Within r²SCAN, AuIn2 in #225 is found to have a density of 9.99 g/cm³, an energy above competing phases of -60 meV/atom, a cohesive energy of 3.05 eV/atom and a states at Fermi level of 0.33 per eV per atom. Experiment gives it a density of 10.3 g/cm³. RuVN2 in P-6m2 was studied in MACE-MPA-0 (machine-learned potential), where its lowest optical phonon at the zone centre (negative if imaginary) equals 132.7 cm⁻¹. Within r²SCAN, TiCu in #156 is found to have a resistivity times mean free path, ρλ (along c) of 44.66 10⁻¹⁶ Ω m². Within r²SCAN, AlTi3N5 in Cm is found to have a volume of 10.6 Å³/atom. Within r2SCAN+rVV10, RbBe2F5 in P321 is found to have a static dielectric constant of 4.4. CoTe2 in #58 was studied in GGA-PBEsol, where its net magnetic moment equals 0.10 μB/atom. Within r²SCAN, BaGe3 in #194 is found to have a share of sunlight that a flat surface absorbs of 47 %, a plasmonic quality −ε1/ε2 at 633 nm of 0.00, a reflectance at 633 nm of 52 %, a transmittance of daylight through a film 10 nm thick of 38 %, a contrast of the reflectance between polarisations at 633 nm of 36 points and a ratio of the second-greatest to the greatest of the three principal plasma energies of 0.29. Within GGA-PBEsol, Ca2ZnN2 in #139 ((001) biaxial strain, ε = -0.8%) is found to have a lowest optical phonon at the zone centre (negative if imaginary) of 165.2 cm⁻¹, a mean lattice thermal conductivity at 300 K of 12.58 W/(m K), a lattice thermal conductivity across the c axis at 300 K of 11.48 W/(m K), a lattice thermal conductivity along the c axis at 300 K of 14.78 W/(m K) and a mean lattice thermal conductivity at 300 K with a single isotope of each element of 13.43 W/(m K). TlAlF4 in #123 was studied in r²SCAN, where its formation energy equals -3.27 eV/atom. DyOBr in #129 was studied in r2SCAN+D4 (remark: 4f moments left out), where its net magnetic moment equals 0.00 μB/atom. As measured, it has a saturation moment per atom of 3.067 μB (tetragonal layered, DyOCl-type, single crystal, in a saturating field, 2 K, isothermal magnetisation). Within GGA-PBEsol, NaLi3Au2In2 in #115 is found to have a volume of 17.8 Å³/atom. CoV2O6 in #2 was studied in r2SCAN+U, where its volume equals 14.7 Å³/atom. Measurements on CoV2O6 (C2) find a volume of 11.12 Å³/atom (diffraction). PbICl in #129 was studied in r2SCAN, of the electrons alone, where its refractive index equals 2.570 and its birefringence equals 0.098. Within r²SCAN, ScAl in #63 is found to have a volume of 20.1 Å³/atom. CaMg2Sb2 in #164 was studied in PET-OMAD-S (machine-learned potential), where its bulk modulus equals 40 GPa. Al-doped 4H-SiC (10^19.2 cm⁻³) grown at 1600 °C with an anion share of 1 was studied in VASP (PBEsol), where its log10 of the holes per cm³ equals 18.44, its log10 of the solubility per cm³ equals 20.13 and its supersaturation equals -0.652 eV.